DFT results

Crystal, Symmetry, Method, Result, experimental value
triclinic mercury indium fluoride HgInF₄, P1̄, "r2SCAN, on the structure from HSE06, of the electrons alone, at long wavelengths", n (r²SCAN) 1.599; birefringence Δn (r2SCAN) 0.263, -
cubic CaF₂, -, PET-MAD-S 1.6 (machine-learned potential), atomic volume 13 Å³/atom, "volume = 13.59 Å³/atom (298 K, diffraction)"
monoclinic Ag₂CO₃, -, HSE06, calculated Eg (direct) 2.64 eV, -
stannite Cu₂CdGeS₄, -, r2SCAN, E_form -0.5 eV atom⁻¹, -
monoclinic CuAlSi₂N₄, Pc, r2SCAN, atomic volume 10 Å³/atom, -
tetragonal LiRa₂(BO₃)F₂, P4̄2₁m, r2SCAN, atomic volume 15 Å³/atom, -
CuMnFeS3, Cm, r2SCAN, E_form -0.7 eV atom⁻¹, -
rock-salt NaCl, Fm-3m, PBEsol, unit-cell parameter a 5.608 Å; mass density 2.200 g/cm³; nearest-neighbor distance averaged over all atoms 2.804 Å; average bond length from Cl to its 6 closest atoms 2.804 Å, "a = 5.64 Å, density = 2.165 g/cm³ (halite, 298 K)"